Calculated properties

* Ti2ReHg (P4/mmm, No. 123): r²SCAN Ti 3d orbital occupancy per atom 2.9, centre of gravity of the occupied Ti 3d states with respect to the Fermi energy -1.98 eV, Re 5d orbital occupancy per atom 6.1, centre of gravity of the occupied Re 5d states with respect to the Fermi energy -2.52 eV, Hg 5d orbital occupancy per atom 9.8, centre of gravity of the occupied Hg 5d states with respect to the Fermi energy -7.93 eV
* CoWF6 (R-3, No. 148): MS-B86bl density of states within about 0.2 eV of the Fermi energy 0.697 states/eV per atom, spin polarisation in the vicinity of the Fermi level -100 %, largest atomic spin magnetic moment 2.475 Bohr magnetons
* Sn3Ge8C (P3m1, No. 156): GGA-PBEsol average volume per atom 24 Å³ per atom
* In4N3Sb (Pm, No. 6): GGA-PBEsol lowest Γ-point phonon frequency excluding acoustic modes (imaginary reported as negative) 44.30 1/cm
* KPb2(CO3)2F (P63/mmc, No. 194): r2SCAN+rVV10 and r2SCAN conduction-band Fröhlich electron–phonon coupling constant 3.70, conduction-band polaron binding energy 143 meV, effective mass of the electron polaron 1.4 m_e, Fröhlich electron-phonon coupling parameter for holes 5.37, h⁺ polaron binding energy 211 meV, averaged LO-phonon energy E_LO 36 meV
* AuAlS2 (P3m1): GGA-PBEsol average electronic part of the relative permittivity 11.09, static refractive index n(0) averaged over directions 3.329
* BaLaCuS3 (Pnma, No. 62), at 300 K: r2SCAN+rVV10 κ_L ∥ a (within one 100 nm grain) 1.2 W/(m K), lattice contribution to the thermal conductivity along b within one grain of size 100 nm 2.2 W/(m K), c-axis κ_ph within one 100 nm crystallite 1.0 W/(m K)
* Zn2SiS4 (Fd-3m, No. 227): PET-OMat-S (machine-learned potential) formation enthalpy -0.5 eV/atom
* gallium(II) sulfide/indium monoselenide van der Waals heterostructure: r2SCAN+rVV10 with HSE06 band edges (remark: this method failed a lab check: barrier for holes) valence-band edge of InSe above that of GaS 0.383 eV
* TiCr3 (Immm, No. 71): HSE lowest Γ-point phonon frequency excluding acoustic modes (imaginary reported as negative) 200.1 1/cm
* CaRuBO5 (C2/c, No. 15): r²SCAN ⟨V_Bader⟩(Ca) 11.3 Å3, ⟨V_Bader⟩(Ru) 9.7 Å3, ⟨V_Bader⟩(B) 1.3 Å3, ⟨V_Bader⟩(O) 12.1 Å3
* BaMgO2 (P4/nmm, No. 129), p-type conduction: r2SCAN + SOC maximum PF/τ at 300 K 59 ×10¹⁰ W/(m K² s), maximum PF/τ at 600 K 97 ×10¹⁰ W/(m K² s), maximum PF/τ at 900 K 120 ×10¹⁰ W/(m K² s)
* C6H8KN5O2 (C2/c, No. 15), (10-1) surface, terminated by half a layer of K, with 2 H beneath, from the bulk band edges: r2SCAN+rVV10 surface electron affinity (EA) 1.9 eV
* AuAsO4 (C2/c, No. 15), substitutional sulfur on the oxygen site, site 8f at 0.02 0.23 0.07: r2SCAN with HSE06 band edges number of unpaired spins in charge state +1 1, number of unpaired spins in charge state 0 0.00
* non-crystalline germanium-silicon-tellurium-selenium (29 at.% Ge, 24 at.% Si, 31 at.% Te and 16 at.% Se): r2SCAN+rVV10 (remark: a learned potential made the glass) mass per unit volume 4.60 g/cm3
* TaVSe3 (C2/m): r2SCAN+rVV10 Pugh's ratio B/G 1.61, longitudinal speed of sound 3.45 km s⁻¹, shear wave velocity 2.01 km s⁻¹, average sound speed v_avg 2.23 km s⁻¹, T_Debye 240 K, minimum phonon thermal conductivity 0.54 W/(m K)
* HfTiCr2Ge2 (P-62m, No. 189): r²SCAN total magnetic moment per atom 0.6 μ_B/atom
* SrHfF6 (Cmme, No. 67): r²SCAN Hf 5d orbital occupancy per atom 1.4, barycentre of the filled part of the Hf 5d band referenced to the valence band edge E_v -2.77 eV, F 2p orbital occupancy per atom 5.6, barycentre of the filled part of the F 2p band referenced to the valence band edge E_v -1.54 eV
* Ba2PtZrO6 (Fm-3m, No. 225), platinum antisite on the zirconium site, in the growth that favours it most: r2SCAN with HSE06 band edges (remark: further charges may be stable) formation energy (charge 0, Fermi level at VBM) 2.36 eV, formation energy (charge -1, Fermi level at VBM) 4.34 eV, formation energy (charge -2, Fermi level at VBM) 6.40 eV, formation energy (charge -3, Fermi level at VBM) 9.11 eV
* Sc3As2S, (010) surface slab, about 8 Å thick, with Al for the outermost Sc: GGA-PBEsol avg. NN distance r_NN 2.576 angstrom, geometric thickness (center to center of the outermost atoms) 5.622 angstrom, nearest-neighbor distance between a substituted site and the rest of the film 2.499 angstrom
* cubic perovskite SrFeO3, +1.5% biaxial strain in the (110) plane: HSE calculated bandgap energy 0.0 eV; vs experiment: SrFeO3 (Pm-3m): band gap 0.0 eV (film, ellipsometry)
* ZnInGaTe2Se2 (P1): r2SCAN+rVV10 shifted to the HSE06 gap n(0) 2.78, ε_∞ 7.72, 589 nm refractive index 3.20, birefringence in the long-wavelength limit 0.065, birefringence at 589 nm 0.186, photon energy at which the direct absorption coefficient reaches 1 μm⁻¹ 2.03 eV
* KLi2Sb, (010) film, about 14 Å thick (on the ordered crystal's own axes), with Na for the outermost Li: TM ionization potential (IP) 2.1 eV
* Mn3Co (I4/mmm, No. 139): r²SCAN reflectance (λ = 450 nm) 59 %, reflectance (λ = 550 nm) 55 %, reflectance (λ = 633 nm) 52 %, reflectance (λ = 650 nm) 51 %